First-principles data

formula	space group	system	method	result	experiment
Pb3As2O8	P21/c, monoclinic	-	DFT (r2SCAN)	heat capacity C_v at 50 K 90 J/(mol K); heat capacity C_v at 100 K 152 J/(mol K); heat capacity C_v at 200 K 220 J/(mol K); heat capacity C_v at 298 K 256 J/(mol K); heat capacity C_v at 600 K 300 J/(mol K); heat capacity C_v at 1000 K 315 J/(mol K)	Pb3As2O8 (phase not stated): heat capacity = 65.5 cal/(mol K) (286 to 370 K)
B20 RhSi	P213	-	PBEsol+DMFT	Sommerfeld constant 0.758 mJ/(mol K²)	-
alpha-SnO	-	-	r²SCAN+rVV10	heat capacity C_v at 50 K 11.2 J/(mol K); heat capacity C_v at 100 K 23.2 J/(mol K); heat capacity C_v at 200 K 37.2 J/(mol K); heat capacity C_v at 298 K 43.0 J/(mol K); heat capacity C_v at 600 K 48.0 J/(mol K); heat capacity C_v at 1000 K 49.2 J/(mol K)	heat capacity = 44.31 J/(mol K) (298 K)
Ca3NpPu2N6	C2/m	-	DFT (r2SCAN)	distance to the convex hull 0.0 meV/atom; atomisation energy per atom 5.30 eV atom⁻¹; D(E_F) 0.10 per eV per atom; band value of the electronic specific heat coefficient 2.9 mJ/(mol K²); calculated density 8.50 g/cc; formation energy E_f calculated with spin–orbit coupling (SOC) -1.495 eV atom⁻¹	-
Zn8Au6Mg	R-3, rhombohedral	-	DFT (r2SCAN)	distance to the convex hull 13 meV/atom; atomisation energy per atom 2.52 eV atom⁻¹; D(E_F) 0.32 per eV per atom; band value of the electronic specific heat coefficient 11.2 mJ/(mol K²); calculated density 10.97 g/cc; formation energy E_f calculated with spin–orbit coupling (SOC) -0.266 eV atom⁻¹	-
Fe2SrP2	I4/mmm, tetragonal	-	DFT-PBEsol	average linear CTE at 300 K 10.02 ppm/°C; Grüneisen parameter at 300 K 1.119; C_p(300 K) 110.15 J/(mol K); standard entropy at 298.15 K 122.50 J/(mol K)	-
olivine FeLiAsO4	Pnma, orthorhombic	-	r²SCAN+U	lattice vibrational entropy at 50 K 7.0 J/(mol K); lattice vibrational entropy at 100 K 31.5 J/(mol K); lattice vibrational entropy at 200 K 86.8 J/(mol K); lattice vibrational entropy at 298 K 133.7 J/(mol K); lattice vibrational entropy at 600 K 236.6 J/(mol K); lattice vibrational entropy at 1000 K 321.3 J/(mol K)	-
Ca2Zr7O16	R-3	-	DFT (r2SCAN)	average atomic volume at 300 K 12.55 Å3/atom; density ρ at T = 300 K 5.16 g/cc; static bulk modulus 185 GPa; bulk modulus of elasticity at 0 K 180 GPa; bulk modulus of elasticity at 300 K 177 GPa; Cp at 300 K 490 J/(mol K)	-
FeMnF5	C2/c, monoclinic	-	r²SCAN+U	heat capacity C_v at 50 K 34.3 J/(mol K); heat capacity C_v at 100 K 79.8 J/(mol K); heat capacity C_v at 200 K 128.1 J/(mol K); heat capacity C_v at 298 K 149.1 J/(mol K); heat capacity C_v at 600 K 167.3 J/(mol K); heat capacity C_v at 1000 K 171.5 J/(mol K)	-
Ga4InZn	C2/m, monoclinic	-	DFT (r2SCAN)	distance to the convex hull 95 meV/atom; atomisation energy per atom 2.45 eV atom⁻¹; D(E_F) 0.36 per eV per atom; band value of the electronic specific heat coefficient 5.10 mJ/(mol K²); calculated density 6.56 g/cc	-
VWP2	P-3m1	-	PBEsol+DMFT	Sommerfeld constant 5.768 mJ/(mol K²)	-
Ga8PtSc2	P4/mmm, tetragonal	-	DFT (r2SCAN)	distance to the convex hull 18 meV/atom; atomisation energy per atom 3.85 eV atom⁻¹; D(E_F) 0.32 per eV per atom; band value of the electronic specific heat coefficient 8.2 mJ/(mol K²); calculated density 7.42 g/cc; formation energy E_f calculated with spin–orbit coupling (SOC) -0.535 eV atom⁻¹	-
Al5Sc4Ca	P4/mmm, tetragonal	-	DFT (r2SCAN)	distance to the convex hull 36 meV/atom; atomisation energy per atom 4.03 eV atom⁻¹; D(E_F) 0.43 per eV per atom; band value of the electronic specific heat coefficient 10.1 mJ/(mol K²); calculated density 2.91 g/cc	-
Co2HfSi2	I4/mmm	-2% biaxial strain in the (110) plane	PBEsol+DMFT	Sommerfeld constant 8.425 mJ/(mol K²)	-
TlCdCl3	Pnma	-	r²SCAN+rVV10	lattice vibrational entropy at 50 K 44.5 J/(mol K); lattice vibrational entropy at 100 K 98.5 J/(mol K); lattice vibrational entropy at 200 K 172.0 J/(mol K); lattice vibrational entropy at 298 K 219.5 J/(mol K); lattice vibrational entropy at 600 K 305.0 J/(mol K); lattice vibrational entropy at 1000 K 368.0 J/(mol K)	-
A15 Nb3Ge	Pm-3n, cubic	ε_biax = -1.5% in the (111) plane	PBEsol+DMFT	Sommerfeld constant 15.972 mJ/(mol K²)	unstrained Nb3Ge (A15, Pm-3n): Sommerfeld coefficient = 30.4 mJ/(mol K²)
Ni4Pt3	R3, rhombohedral	-	PBEsol+DMFT	Sommerfeld constant 65.443 mJ/(mol K²)	-
GeSb3Te6	P21/m, monoclinic	-	r²SCAN+rVV10	distance to the convex hull 65 meV/atom; atomisation energy per atom 2.80 eV atom⁻¹; D(E_F) 0.34 per eV per atom; band value of the electronic specific heat coefficient 8.0 mJ/(mol K²); calculated density 6.10 g/cc; formation energy E_f calculated with spin–orbit coupling (SOC) -0.048 eV atom⁻¹	-
Pu2TlCs3Cl9	C2/m, monoclinic	-	r²SCAN+rVV10	distance to the convex hull 73 meV/atom; atomisation energy per atom 3.83 eV atom⁻¹; D(E_F) 0.46 per eV per atom; band value of the electronic specific heat coefficient 16.2 mJ/(mol K²); calculated density 4.34 g/cc; formation energy E_f calculated with spin–orbit coupling (SOC) -2.195 eV atom⁻¹	-
Zr2GeN4	Pmma	-	PET-MAD, harmonic, on a structure that the potential relaxed and DFT didn't	upper-to-lower edge frequency ratio of the lowest phonon band gap (machine-learning potential, 1 if no gap) 1; vibrational zero-point energy calculated with a machine learning force field 73.8 meV/atom; vibrational contribution to the entropy at T = 298 K (ML potential) 117.6 J/(mol K)	-
GaIr2Sc	P4/mmm, tetragonal	-	DFT (r2SCAN)	distance to the convex hull 53 meV/atom; atomisation energy per atom 6.10 eV atom⁻¹; D(E_F) 0.34 per eV per atom; band value of the electronic specific heat coefficient 3.16 mJ/(mol K²); calculated density 13.69 g/cc; formation energy E_f calculated with spin–orbit coupling (SOC) -0.796 eV atom⁻¹	-
AlNi	Pmmn, orthorhombic	-	DFT (r2SCAN)	min. optical phonon freq. at Γ (imag. as negative) 74.54 1/cm; average linear CTE at 300 K 10.58 ppm/°C; Grüneisen parameter at 300 K 1.731; C_p(300 K) 45.38 J/(mol K); standard entropy at 298.15 K 49.96 J/(mol K)	AlNi (B2 (CsCl type), Pm-3m): linear thermal expansion coefficient = 15.1 10⁻⁶/K; AlNi (Pm-3m): heat capacity = 45.9 J/(mol K) (300 K); AlNi (cubic, Pm-3m): standard entropy = 54.1 J/(mol K) (298 K)
HfMn2B2	I4/mmm	-	DFT (r2SCAN)	distance to the convex hull 103 meV/atom; atomisation energy per atom 5.58 eV atom⁻¹; D(E_F) 0.50 per eV per atom; band value of the electronic specific heat coefficient 5.90 mJ/(mol K²); calculated density 9.44 g/cc; formation energy E_f calculated with spin–orbit coupling (SOC) -0.540 eV atom⁻¹	-
TaZr3Sc2N6	C2/m, monoclinic	-	DFT (r2SCAN)	distance to the convex hull 62 meV/atom; atomisation energy per atom 7.06 eV atom⁻¹; D(E_F) 0.26 per eV per atom; band value of the electronic specific heat coefficient 7.4 mJ/(mol K²); calculated density 7.57 g/cc; formation energy E_f calculated with spin–orbit coupling (SOC) -1.911 eV atom⁻¹	-